Simulation summary

When Y3O2F5 (space group Pnma) is calculated with HSE06 hybrid DFT, the calculated smallest direct gap is 7.54 eV and the calculated band-gap energy (incl. SOC) is 7.54 eV. When brownmillerite-type Al2Ca2O5 is calculated with HSE06 hybrid DFT, the calculated smallest direct gap is 5.30 eV and the calculated band-gap energy (incl. SOC) is 5.30 eV. When BeRb2F4 (space group Pnma) is calculated with HSE06 hybrid DFT, the calculated smallest direct gap is 9.18 eV and the calculated band-gap energy (incl. SOC) is 9.18 eV. When C2H8Cl6CuNZr (space group P2_1/c) is calculated with r2SCAN+rVV10, the calculated smallest direct gap is 2.41 eV. When AuBiPb3S5 (space group R3m) is calculated with HSE06 hybrid DFT, the calculated smallest direct gap is 1.14 eV. We ran HSE06 hybrid DFT on CaNa2GeCl6 (space group R3) and found that its calculated smallest direct gap is 5.06 eV and its calculated band-gap energy (incl. SOC) is 4.98 eV. When C4H8N2OS (space group P2_1/c) is calculated with HSE06 hybrid DFT, the calculated smallest direct gap is 4.14 eV and the calculated band-gap energy (incl. SOC) is 4.09 eV. We ran r2SCAN+rVV10 on C21H16N2 (space group P-1) and found that its calculated smallest direct gap is 3.41 eV. We ran r2SCAN meta-GGA on cubic perovskite PaBaO3 and found that its calculated smallest direct gap is 0.29 eV. When Ac6CmO12 (space group R-3) is calculated with r2SCAN meta-GGA, the calculated smallest direct gap is 0.81 eV. As measured, GaLa2N3 (phase not stated) has a density of 6.97 g/cm³ (167 K, calculated from X-ray cell). We ran HSE06 hybrid DFT on GaLa2N3 (space group C2/c) and found that its calculated smallest direct gap is 2.79 eV, its theoretical density is 6.97 g/cm3 and its E_hull (compound itself excluded from the hull) is -14 meV per atom. When Ba2Sb2O5 (space group Pnma) is calculated with HSE06 hybrid DFT, the calculated smallest direct gap is 3.39 eV, the calculated band-gap energy (incl. SOC) is 3.38 eV and the calculated minimum vertical band gap in the presence of SOC is 3.39 eV. We ran HSE06 hybrid DFT on NbULiO6 (space group P2_1/c) and found that its calculated smallest direct gap is 3.87 eV, its calculated band-gap energy (incl. SOC) is 3.52 eV and its calculated minimum vertical band gap in the presence of SOC is 3.52 eV. Experimentally, SnAg2Te3 (phase not stated) has a band gap of 0.08 eV (thermal gap, transport). We ran HSE06 hybrid DFT on SnAg2Te3 (space group Fdd2) and found that its calculated smallest direct gap is 0.30 eV, its calculated band-gap energy (incl. SOC) is 0.12 eV and its calculated minimum vertical band gap in the presence of SOC is 0.12 eV. Experiment gives GaS (3-layer polytype, R-3m) a band gap of 2.55 eV (film, room-temperature photoluminescence). When GaS (space group R-3m) is calculated with HSE06 hybrid DFT, the calculated smallest direct gap is 2.58 eV. When Rb3TiCl6 (space group P-1) is calculated with HSE06 hybrid DFT, the calculated smallest direct gap is 2.83 eV. When Bi3Ba5O11 (space group Amm2) is calculated with HSE06 hybrid DFT, the calculated smallest direct gap is 0.53 eV. When Bi2Ba3F12 (space group P1) is calculated with HSE06 hybrid DFT, the calculated smallest direct gap is 6.77 eV, the calculated band-gap energy (incl. SOC) is 5.73 eV and the calculated minimum vertical band gap in the presence of SOC is 5.76 eV. When LiBa3Pu2O9 (space group Cm) is calculated with r2SCAN meta-GGA, the calculated smallest direct gap is 0.89 eV and the calculated band-gap energy (incl. SOC) is 0.61 eV. We ran GW (G0W0@HSE06) on B6C (space group R-3m) and found that its calculated smallest direct gap is 0.36 eV, its quasiparticle weight at the valence band maximum is 0.78 and its Z factor at the conduction band edge is 0.78. In the lab, CsCl (Pm-3m) shows a band gap of 8.3 eV. When α-CsCl (using the r2SCAN-rVV10 relaxed structure) is calculated with G0W0@r2SCAN, the calculated smallest direct gap is 8.46 eV. We ran r2SCAN+rVV10 on AuSeO4 (space group P-1) and found that its calculated smallest direct gap is 0.43 eV and its calculated band-gap energy (incl. SOC) is 0.34 eV. In the lab, PbI2 (P-3m1) shows a band gap of 2.55 eV and a band gap of 2.4 eV (approximate). When 12R-PbI2 is calculated with HSE06 hybrid DFT, the calculated smallest direct gap is 2.95 eV and the calculated band-gap energy (incl. SOC) is 2.06 eV. We ran HSE06 hybrid DFT on AgSO3F (space group C2/m) and found that its calculated smallest direct gap is 4.71 eV and its calculated band-gap energy (incl. SOC) is 4.61 eV. We ran HSE06 hybrid DFT on CoFeCl4 (space group P-42c) and found that its calculated smallest direct gap is 3.64 eV. When ScZnCsTe2Se (space group Cmcm) is calculated with HSE06 hybrid DFT, the calculated smallest direct gap is 1.82 eV, the calculated band-gap energy (incl. SOC) is 1.63 eV and the calculated minimum vertical band gap in the presence of SOC is 1.63 eV. Experiment gives Tl2TeI6 (P21/c) an optical gap of 1.47 eV (optical). We ran HSE06, corrected for spin-orbit coupling on Tl2TeI6 (space group P2_1/c) and found that its calculated smallest direct gap is 2.07 eV. When pyrochlore Ta2Ca2O7 is calculated with HSE06 hybrid DFT, the calculated smallest direct gap is 3.79 eV and the calculated band-gap energy (incl. SOC) is 3.75 eV. When Be2CaTe3 (space group Cc) is calculated with HSE06 hybrid DFT, the calculated smallest direct gap is 2.96 eV, the calculated band-gap energy (incl. SOC) is 2.36 eV, the theoretical density is 4.60 g/cm3 and the E_hull (compound itself excluded from the hull) is 171 meV per atom. We ran HSE06 hybrid DFT on ScYS3 (space group Pnma) and found that its calculated smallest direct gap is 1.12 eV and its calculated band-gap energy (incl. SOC) is 1.12 eV. We ran r2SCAN meta-GGA on ScTm2Tl3S6 (space group C2/m) (remark: 4f levels left out) and found that its calculated smallest direct gap is 1.96 eV, its calculated band-gap energy (incl. SOC) is 1.30 eV and its calculated minimum vertical band gap in the presence of SOC is 1.76 eV. As measured, ScCuO2 (R-3m) has an optical gap of 3.88 eV (3-layer polytype, powder, UV-vis absorption spectra). We ran HSE06 hybrid DFT on delafossite ScCuO2 (space group R-3m) and found that its calculated smallest direct gap is 3.65 eV and its calculated band-gap energy (incl. SOC) is 3.58 eV.